{"compound": "EuAl₄", "space_group": "I4/mmm", "method": "r²SCAN", "perceptual lightness L*": 81, "CIELAB a*": 2, "yellowness (b*)": -3, "CIELAB chroma C*": 4}
{"compound": "ZrGeO₄", "space_group": "Cmmm", "expt.": "ZrGeO4 (I41/a): volume = 10.41 Å³/atom (diffraction)", "method": "PBEsol", "cell volume per atom [Å^3/atom]": 11.1}
{"compound": "IrRhZnGa", "space_group": "F4̄3m", "system": "(110) face, 8.5 Å film", "method": "HSE06", "calculated band gap [eV]": 0.00}
{"compound": "FrKPo₂", "space_group": "P6̄m2", "method": "r2SCAN+rVV10", "EFG Vzz (Fr) [×10²¹ V/m²]": -4.72, "Fr-site field-gradient asymmetry parameter": 0.00, "EFG Vzz (K) [×10²¹ V/m²]": 0.22, "K-site field-gradient asymmetry parameter": 0.00, "K quadrupolar coupling magnitude [MHz]": 0.317, "highest K NQR frequency [MHz]": 0.158}
{"compound": "FeZn₄", "space_group": "I4/m", "method": "r²SCAN", "(ρλ)_max (worst transport axis) [×10⁻¹⁶ Ω m²]": 16.3}
{"compound": "CdS₂O₇", "space_group": "P2₁/c", "method": "r²SCAN", "convex hull distance ΔE_hull [meV/atom]": 0.0, "atomization energy per atom [eV/atom]": 4.10, "ρ_calc [g/cm³]": 3.42}
{"compound": "La2Fe2Al2C", "space_group": "C2/m", "method": "r2SCAN+rVV10", "ΔHf [eV/atom]": -0.18}
{"compound": "VSbP", "space_group": "P2/m", "method": "r2SCAN+rVV10", "ρ_calc [g/cm³]": 5.94, "energy above the convex hull of competing phases [meV/atom]": 178, "atomization energy per atom [eV/atom]": 4.20, "density of states at the Fermi level [per eV per atom]": 0.51}
{"compound": "CuGa5S8", "space_group": "P-42m", "method": "r2SCAN shifted to the HSE06 gap", "calculated absorption threshold measured from the band-gap energy [eV]": 0.27, "photon energy at which the direct absorption coefficient reaches 10 μm⁻¹ [eV]": 3.52, "α at 589 nm (direct transitions only) [per μm]": 0.00, "limiting efficiency of a 0.5-micrometre-thick solar cell based on the direct absorption spectrum [%]": 11.3}
{"compound": "IrPt₂Ge₄", "space_group": "C2/m", "method": "r²SCAN", "avg. Bader vol. (Ir) [Å^3]": 19.5, "avg. Bader vol. (Pt) [Å^3]": 20.0, "avg. Bader vol. (Ge) [Å^3]": 14.8}
{"compound": "VBO₃", "space_group": "P2₁/m", "expt.": "VBO3 (R-3c): volume = 8.64 Å³/atom (diffraction)", "method": "r2SCAN+U", "cell volume per atom [Å^3/atom]": 9.5}
{"compound": "HfZr₂C₃", "space_group": "P3m1", "system": "-1.6% biaxial strain in the (0001) plane", "method": "rSCAN", "calculated lowest direct band-gap energy E_dir [eV]": 0.606}
{"compound": "CsSrSbCl₆", "space_group": "P312", "method": "r2SCAN+rVV10 shifted to the HSE06 gap", "static refractive index n(0)": 1.76, "high-frequency dielectric constant": 3.10, "real refractive index (589 nm)": 1.82, "birefringence Δn at long wavelengths": 0.012, "optical anisotropy Δn (589 nm)": 0.016, "Abbe number (νd)": 19}
{"compound": "Fm-3m Co2MnSi(111) on P-3m1 MgO2H2(0001)", "method": "r2SCAN+rVV10", "remark": "this method failed a lab check: work of separation", "work of separation per unit area [J/m^2]": 0.760}
{"compound": "LuPd₂Ag₂", "space_group": "Cmmm", "system": "spin-orbit: if heavy", "method": "the bands' velocities (r2SCAN, with PBEsol's spin-orbit correction)", "r2SCAN plasma energy including any spin-orbit correction [eV]": 3.89}
{"compound": "CsWCl₆", "space_group": "C2/c", "method": "r2SCAN+U+rVV10", "Cs a-axis RMS displacement at 298 K [angstrom]": 0.157, "rms displacement u_rms of Cs along [010] at T = 298 K [angstrom]": 0.175, "rms thermal displacement of Cs atoms parallel to c at 298 K [angstrom]": 0.165, "W a-axis RMS displacement at 298 K [angstrom]": 0.129, "rms displacement u_rms of W along [010] at T = 298 K [angstrom]": 0.134, "rms thermal displacement of W atoms parallel to c at 298 K [angstrom]": 0.127}